With HSE06, we obtain for Pb3Pa2Se8 in C2/m a calculated smallest direct gap of 1.63 eV, a calculated electronic band gap Eg with SOC included of 1.22 eV and a calculated lowest direct energy gap with spin–orbit effects of 1.22 eV.
With r2SCAN, we obtain for NiPd2Sn6 in P21/c an occupation n_3d per Ni atom of 9.0, a band center ε_3d − EF of occupied Ni states of -2.13 eV, an occupation n_4d per Pd atom of 9.3, a band center ε_4d − EF of occupied Pd states of -3.55 eV, an occupation n_5s per Sn atom of 1.5 and a band center ε_5s − EF of occupied Sn states of -7.13 eV.
Calculations on NdMgCu4 in F-43m with r2SCAN yield an average energy of a set of vacancies of 1.09 eV.
With PBEsol, we obtain for dithallium selenide in P-3m1 a lowest ω_opt(Γ) (< 0 if imaginary) of 54.47 cm⁻¹.
Calculations on Pr4O4(PO4)Cl in Pmn2_1 with r2SCAN yield an average longitudinal optical (LO) phonon energy of 42 meV.
Calculations on CoCN2 in P63/mmc with r2SCAN yield a maximum spin moment within an atomic sphere of 2.47 Bohr magnetons, an average spin splitting within 1 eV below the valence band maximum of 0.060 eV, a mean spin-splitting energy over the first 1 eV of the unoccupied bands of 0.00 eV and a total energy of the lowest non-AM ordering minus that of the lowest AM ordering of 16 meV per magnetic atom.
With r2SCAN, we obtain for silver tetrafluoroaurate in Fddd a cV(298 K) of 0.342 J/(g K).
When ZrFe2 (Fd-3m) is measured, the bulk modulus is 148.2 GPa (longitudinal and transverse sound velocities). Calculations on C36 ZrFe2 in P6_3/mmc with r2SCAN yield a bulk modulus K of 134 GPa.
With r2SCAN+U with independent particles and r2SCAN+U's gap, where absorption reaches 1 per μm, we obtain for Ca3Cr2O7 in Cmc2_1 an optical absorption edge taken at α = 1 μm⁻¹ of 1.01 eV.
With r2SCAN shifted to the HSE06 gap, we obtain for Rb2In2(Te4O10)(TeO3)2 in P-1 a refractive index n at 35° from [010] (λ = 589 nm) of 1.87, a n (λ = 589 nm, E at 31° to a) of 1.98 and a 589 nm refractive index for polarization 34° off the c-axis of 2.02.
With LAK, we obtain for NbNi2 in P6/mmm (lattice fixed to that of MoNi2) an electronic DOS in a window of about ±0.2 eV centered on the Fermi energy of 1.185 states/eV per atom, a Fermi velocity averaged over the Fermi surface of 3.672 10⁵ m/s and a max. atomic spin moment ms of 0.002 Bohr magnetons.
With r2SCAN+rVV10, we obtain for CsPbTaO4 in P2_1/m an E above hull of 126 meV per atom, an atomisation energy per atom of 5.69 eV per atom, a density ρ of 6.71 g/cm³ and a SOC-corrected formation energy of -2.276 eV per atom.
With PBEsol+DMFT, we obtain for a Cl atom occupying an O lattice site (site 1 of 3) in B-divanadium pentoxide (10% Cl-doped) a maximum PM-phase persistent d-shell moment of 0.773 Bohr magnetons and a max. d-shell μ_inst of 1.617 Bohr magnetons.
Calculations on BiSnBS4 in P2_1 (evaluated at temperature T = 300 K) with r2SCAN+rVV10 yield a frequency ω at which the normalized cumulative κL reaches 50% of 27 cm⁻¹ and a frequency ω at which the normalized cumulative κL reaches 90% of 201 cm⁻¹.
With r2SCAN+rVV10, we obtain for cubic SrMg (110)/MAX-phase Ti2AlN (0001), fit 2 a W_sep of 2.23 J m-2, a closest atomic contact across the interface of 2.82 Å and a contact potential difference Φ(SrMg) − Φ(Ti2AlN) of -1.88 eV.
With HSE06, we obtain for Ba2AuHfSe5 in Cmc2_1 a calculated band gap of 0.0 eV.
With r2SCAN+U, we obtain for NiMnO2(OH) in Cmc2_1 a Curie-Weiss temperature θCW of -215 K.
With r2SCAN, we obtain for TiNbC in P3m1 a free-carrier plasma energy without interband screening of 3.09 eV, a minimum Drude plasma frequency over polarization directions of 3.04 eV, a lowest plasmon energy of 18.47 eV, a fraction of incident sunlight absorbed by an opaque specimen of 48 %, a visible light transmission (VLT) through a 10 nm film of 23 % and a spectral width of the indefinite-permittivity range of 0.00 eV.
With r2SCAN+U, we obtain for Al2MoF9 in P-3m1 a highest magnetic moment on any atom of 1.75 Bohr magnetons, a saturation magnetization of 0.00 T and a magnetic energy difference ΔE = E_other − EFM (lowest-energy other order) of -1 meV per magnetic atom.
With r2SCAN, we obtain for Pt6AgSn in P4/mmm an Im ε_inter at ħω = 3 eV of 14 and an Im ε_inter at ħω = 5 eV of 5.9.
With r2SCAN+rVV10, we obtain for CaMgSbI in R-3m an average volume per atom of 33 Å3/atom.
Calculations on Sr2PtCl8 in C2/m with r2SCAN+rVV10 yield an E above hull of 79 meV per atom, an atomisation energy per atom of 3.71 eV per atom, a density ρ of 3.43 g/cm³ and a SOC-corrected formation energy of -1.854 eV per atom.
Calculations on Zr4S5Se2Te in P3m1 with BEEF-vdW yield an electronic DOS in a window of about ±0.4 eV centered on the Fermi energy of 0.262 states/eV per atom.
Calculations on anticotunnite dilithium oxide (-1.5% uniaxial strain parallel to [001]) with HSE06 yield a calculated minimum direct band gap of 7.683 eV, a hole effective mass (harmonic mean over directions) of 1.441 m_e, a strain energy Es of 1.013 meV per atom and an axial stress under uniaxial loading (tensile positive) of -2.135 GPa.
With r2SCAN, we obtain for Na3GaB4O9 in P21/m a highest polar longitudinal optical phonon frequency of 1454 cm⁻¹.
Calculations on TbRu2P2 in I4/mmm with r2SCAN yield a magnetization M of 1.2 Bohr magnetons per atom.
With r2SCAN+SOC, we obtain for electrons in BaAg2TiS4 in I222 (remark: The undoped crystal's own electrons and holes change the coefficient by 10 μV/K or more up to 10¹⁸ per cm³ at 600 K and up to 10¹⁹ at 900 K, and the second set's often at heavier doping and lower temperature too. Those values, of which some even have their sign reversed, hang on the gap, and on giving electrons and holes the same relaxation time. r2SCAN usually makes a gap too narrow. HSE06 gives these bands a gap of 1.25 eV) a thermoelectric power at 900 K and a carrier density of 1e+18 cm⁻³ of 203 uV/K, a thermoelectric power at 900 K and a carrier density of 1e+19 cm⁻³ of -258 uV/K, a thermoelectric power at 900 K and a carrier density of 1e+20 cm⁻³ of -320 uV/K and a thermoelectric power at 900 K and a carrier density of 1e+21 cm⁻³ of -154 uV/K.
Calculations on Cr on Sn's site in AgSnO(PO4) in C2/c with r2SCAN with HSE06 band edges (remark: further charges may be stable) yield an unpaired electron count at charge 0 of 2 and an unpaired electron count at charge -1 of 3.
Calculations on AgTe2Se in R3m with r2SCAN+rVV10 yield an average volume per atom of 25 Å3/atom.
With r2SCAN, we obtain for SrAuGa2Sn in Imm2 a bare plasma frequency ωpl of 4.69 eV, an rms band velocity at the Fermi level of 8.22 ×10⁵ m/s, a ρ0λ product of 19.2 ×10⁻¹⁶ Ω m², a lowest free-carrier plasma energy of 4.10 eV, a maximum plasma frequency of 5.43 eV and a ρ0λ along the best axis of 14.7 ×10⁻¹⁶ Ω m².
With r2SCAN, we obtain for Sc3Se3S in I4_132 an Im ε_inter at ħω = 0.5 eV of 13, an Im ε_inter at ħω = 0.75 eV of 5.6, an Im ε_inter at ħω = 1 eV of 2.3, an Im ε_inter at ħω = 1.25 eV of 1.1, an Im ε_inter at ħω = 1.5 eV of 0.83 and an Im ε_inter at ħω = 2 eV of 0.81.
Calculations on ScLaSe3 in P2_1/m with SevenNet-l3i5 (machine-learned potential) yield an average volume per atom of 28 Å3/atom.